First-principles data

Task: estimate the r²SCAN+rVV10 result for CuZnSb (Cmcm) (remark: doubtful).
Answer: density of states within about 0.2 eV of the Fermi level 0.265 states/eV per atom

Task: estimate the r²SCAN+rVV10 result for Y2Sb2O (C2/m).
Answer: calculated band gap with spin-orbit coupling 0.00 eV

Task: estimate the r²SCAN with HSE06 band edges result for a Mg-on-Y substitution (MgY) in X2-Y₂SiO₅ (8f site, fractional coordinates 0.14, 0.12, 0.84) (remark: further charges may be stable).
Answer: transition level above valence band (0/-1) 1.67 eV and transition level below conduction band (0/-1) 4.84 eV

Task: estimate the HSE06 with spin–orbit coupling result for BiCdSe2I (C2/m).
Answer: undoped carriers of each sign (900 K) 1.2e+16 per cm³

Experimentally, Na2H4BO4Cl (P4/nmm) has a refractive index of 1.503 (at 589 nm, along c).
Q: What does PBEsol give for teepleite (Na₂H₄BO₄Cl)?
A: The lowest optical phonon at the zone centre (negative if imaginary) is 113.5 cm⁻¹, the mean electronic relative permittivity is 2.453, the long-wavelength refractive index (mean over directions) is 1.566 and the birefringence (extraordinary less ordinary index) is -0.029.

Q: What does EAM (force field) give for TiCu₂Al (Fm3̄m)?
A: The lowest optical phonon at the zone centre (negative if imaginary) is 152.5 cm⁻¹.

Task: estimate the HSE06 with r²SCAN's spin-orbit shift result for the WSTe/HfSeS vdW heterojunction (remark: unreliable, as it has next to no gap).
Answer: calculated lower sheet's gap 1.41 eV and calculated upper sheet's gap 1.65 eV

Task: estimate the r²SCAN+SOC result for Mo₂Si₃C₅ (R3m).
Answer: calculated band gap 0.00 eV